First-principles data

ZnCu2GeS2Se2 (Fmm2), point defect Ga_Ge, 12.5% Ga / r²SCAN / calculated widest band gap in the vicinity of the Fermi level 0.405 eV / calculated HOMO-LUMO gap 0.000 eV [experiment: ZnCu2GeS2Se2 (alloy, I-4): band gap 1.69 eV (film, external quantum efficiency edge)]
K2Li3I5 (C2/m) / RS-DDH / calculated widest band gap in the vicinity of the Fermi level 6.088 eV / calculated HOMO-LUMO gap 6.088 eV
Na4TiO4 (P-1), neutral O vacancy (site 2 of 4), 36-atom cell / HSE06 / calculated widest band gap in the vicinity of the Fermi level 2.900 eV / calculated HOMO-LUMO gap 2.174 eV
BiCaO2I (Cmcm), point defect S_O, 1 in 12 / TPSSh / calculated widest band gap in the vicinity of the Fermi level 3.472 eV / calculated HOMO-LUMO gap 3.472 eV
YLa3O6 (P-6m2), neutral point defect Vac_O, 30-atom cell / HSE06 (remark: doubtful: the moment doesn't fit the electron count, so bands are partly filled on this k-mesh) / calculated widest band gap in the vicinity of the Fermi level 2.061 eV / calculated HOMO-LUMO gap 0.000 eV / total spin magnetic moment of the cell 1 Bohr magnetons / max. atomic spin moment m_s 0.041 Bohr magnetons
IrTaO4 (C2/m), neutral point defect Ir_Ta, 48-atom cell / HSE06 (remark: doubtful) / calculated widest band gap in the vicinity of the Fermi level 0.704 eV
PbCO2Cl (C2/m), B substituting for C, 1 in 8 / TM (remark: doubtful) / calculated widest band gap in the vicinity of the Fermi level 1.285 eV
GaBaGeH (P3m1), neutral point defect Ge_i, 36-atom cell / r²SCAN / calculated widest band gap in the vicinity of the Fermi level 0.349 eV / calculated HOMO-LUMO gap 0.000 eV
gamma-Si3N4 (Fd-3m), Mg substituting for Si (6-fold site), 4.17% Mg / vdW-DF2 / calculated widest band gap in the vicinity of the Fermi level 3.172 eV / calculated HOMO-LUMO gap 0.000 eV [experiment: undoped Si3N4 (Fd-3m): band gap 4.85 eV (powder, soft X-ray emission and absorption)]
ordered Ga0.25Al0.75N (P-1) / HSE06 / calculated widest band gap in the vicinity of the Fermi level 4.546 eV / calculated HOMO-LUMO gap 4.546 eV [experiment: Ga0.25Al0.75N (alloy, P63mc): band gap 5.2 eV (film, doped, 295 K, photoluminescence)]
K4PdP2S8 (P-1) / HSE06 / calculated widest band gap in the vicinity of the Fermi level 2.866 eV / calculated HOMO-LUMO gap 2.866 eV
PbPdF4 (I4/mcm), neutral Pd interstitial, 24-atom cell / HSE06 / calculated widest band gap in the vicinity of the Fermi level 1.845 eV / calculated HOMO-LUMO gap 1.845 eV